Computed values

Zr2Os [I4/mcm, #140]
functional: r2SCAN
average volume per atom: 20.5 Å^3/atom

SrSnN2 [I-4m2, #119]
functional: r2SCAN
crystal density: 6.27 g/cm^3
cohesive energy per atom: 3.96 eV/atom

2H-LiNbS2, at 12 GPa
functional: PBEsol
lowest ω_opt(Γ) (< 0 if imaginary): 84.76 cm^-1
κl,avg (300 K): 24.82 W/(m K)
κ_lat ⊥ c at room temperature: 29.95 W/(m K)
lattice contribution to the c-axis thermal conductivity at room temperature: 14.57 W/(m K)
isotopically pure lattice thermal conductivity κ_pure at room temperature, averaged over x, y and z: 25.57 W/(m K)

Ba4NAt4Cl [I222, #23]
functional: r²SCAN+rVV10
crystal density: 5.72 g/cm^3
formation energy with respect to competing phases: 15 meV per atom

Cs2PbCdBr3Cl3 [Cmmm, #65]
functional: PET-OMat-S (machine-learned potential)
remark: doubtful: the cell and its end members may not have kept one structure
mixing enthalpy with respect to P4/mmm Cs2PbCdCl6 and P4/mmm Cs2PbCdBr6: 13.51 meV per atom

NiFeOF3 [P21]
functional: r²SCAN+rVV10
max. atomic moment: 3.67 μB
magnetic polarization J: 0.00 T
ferromagnetic stabilization energy relative to the lowest competing magnetic order: -176 meV per magnetic atom

V15Bi [Fm-3, #202]
functional: PBEsol
net magnetization: 0.00 Bohr magnetons per atom

VCuCl2F [C2/m]
functional: HSE06
calculated energy band gap: 2.94 eV

α-titanium [P63/mmc, #194], at 4.5 GPa
functional: PBEsol
basal-plane resistivity due to electron-phonon scattering at room temperature: 49.25 uOhm cm
ρph(300 K) along c: 46.21 uOhm cm
dimensionless electron–phonon coupling λel-ph: 0.646
300 K electron mean free path: 2.652 nm
expt.: Ti (P63/mmc) at ambient pressure: resistivity = 45.35 μΩ cm (single crystal, in the basal plane, 273 K), resistivity = 48 μΩ cm (single crystal, along c, 273 K), electron–phonon coupling constant = 0.38 (empirical, from tunnelling, Tc and specific heat)

Al2O3 [R-3]
functional: RPBE
remark: doubtful: it includes the strain energy of another functional's geometry
structural energy difference relative to the Cmc21 form: 72.34 meV per atom

K2Ta3Cl9 [C2/m, #12]
functional: r2SCAN
optical dielectric constant calculated with r2SCAN: 3.73

MnCoB [P-62m, #189]
functional: r2SCAN
crystal density: 7.41 g/cm^3
formation energy with respect to competing phases: 5 meV per atom
cohesive energy per atom: 5.09 eV/atom
density of states at the Fermi energy: 0.33 per eV per atom

La2Y2OsBr4 [C2/c, #15], temperature: 300
functional: Boltzmann equation in r²SCAN
orientation-averaged phonon thermal conductivity at room temperature from r²SCAN Boltzmann transport calculations: 0.84 W/(m K)

CdMoBr6 [P312]
functional: r²SCAN+rVV10
crystal density: 4.88 g/cm^3
formation energy with respect to competing phases: 20 meV per atom
cohesive energy per atom: 2.81 eV/atom
density of states at the Fermi energy: 0.54 per eV per atom

Cs3Ag2Cl5 [P4/mmm, #123]
functional: LDA
electron effective mass m*: 0.41 m0

Al3P2As [I-4m2]
functional: PET-MAD-S 1.6 (machine-learned potential)
GH: 45.01 GPa
E_VRH: 112.5 GPa
single-crystal elastic constant C11: 143.5 GPa
single-crystal elastic constant C12: 25.96 GPa
single-crystal elastic constant C13: 54.85 GPa
single-crystal elastic constant C33: 115.0 GPa

PdPtGe [I-4m2, #119]
functional: PBEsol
lowest ω_opt(Γ) (< 0 if imaginary): 125.3 cm^-1
basal-plane resistivity due to electron-phonon scattering at room temperature: 7.697 uOhm cm
ρph(300 K) along c: 4.263 uOhm cm
dimensionless electron–phonon coupling λel-ph: 0.249
300 K electron mean free path: 22.65 nm

Cu3VO4 (copper(I) orthovanadate) [C2/c, #15]
functional: r2SCAN
average volume per atom: 11.4 Å^3/atom

Ca2PbMoO6 [Pc, #7]
functional: a learned potential, harmonic, on a structure that the potential relaxed and DFT didn't
frequency of the softest zone-centre optic mode with a machine-learning interatomic potential (negative when imaginary): 52 cm^-1
ML-potential frequency of the top Gamma-point phonon excluding the LO shift: 805 cm^-1
lowest cell-doubling zone-boundary phonon frequency (MLIP, imaginary modes shown as negative): 39 cm^-1
wavenumber of the largest imaginary mode from a machine-learned force field (written as negative, 0 if absent): 0 cm^-1
MLIP maximum phonon frequency: 834 cm^-1
first moment of the normalised phonon DOS from a machine-learned potential: 321 cm^-1

HgO (mercury oxide) [Pccn, #56]
functional: r²SCAN+rVV10
crystal density: 10.86 g/cm^3
cohesive energy per atom: 2.22 eV/atom
expt.: HgO (Pnma): cohesive energy = 401.32 kJ/mol, or 2.0797 eV per atom (enthalpy of atomisation at 298 K); HgO (orthorhombic, Pnma): density = 11.23 g/cm³

La2ScMoO6 [P21/c, #14]
functional: r2SCAN
heat of formation: -3.31 eV/atom

Cs3NiO2(O2) [P-1, #2]
functional: r²SCAN+U
max. atomic moment: 0.74 μB
magnetic polarization J: 0.06 T
ferromagnetic stabilization energy relative to the lowest competing magnetic order: 2 meV per magnetic atom

Zr2NbB6 [R-3m, #166]
functional: PBE
average volume per atom: 9.9 Å^3/atom

Zn3MoN4 [Pmn21]
functional: HSE06@PBE
calculated energy band gap: 3.60 eV

ZnAlSbSe [Cc, #9]
functional: HSE06
calculated energy band gap: 1.93 eV

GaB2N2P [P3m1, #156], on the lattice of AlB2N2P
functional: LAK
hole effective mass (harmonic mean over directions): 0.359 m0

rock-salt HfC [Fm-3m]
functional: rSCAN
average DOS within approximately ±0.4 eV of the Fermi level: 0.127 states/eV per atom

Al3BN2P2 [P-4m2, #115]
functional: LDA
ΘD (elastic): 819.5 K

Ca2Ru4ZnGe3 [I4/mmm, #139]
functional: r2SCAN
crystal density: 7.11 g/cm^3
cohesive energy per atom: 4.62 eV/atom
density of states at the Fermi energy: 0.70 per eV per atom

BaFe2O4 (barium monoferrite) [P-62c, #190], transition: Néel
functional: r²SCAN+U fit to orders, Monte Carlo
antiferromagnetic ordering temperature T_N by total-energy mapping: 870 K
expt.: BaFe2O4 (Cmc21): Néel temperature = 900 K

1T-hafnium(IV) selenide
functional: optB88-vdW
lowest ω_opt(Γ) (< 0 if imaginary): 93.82 cm^-1

ZrTi2VSi2Ge2 [Pmm2, #25], 1 + 1 superlattice
functional: RPBE
average DOS within approximately ±0.4 eV of the Fermi level: 0.658 states/eV per atom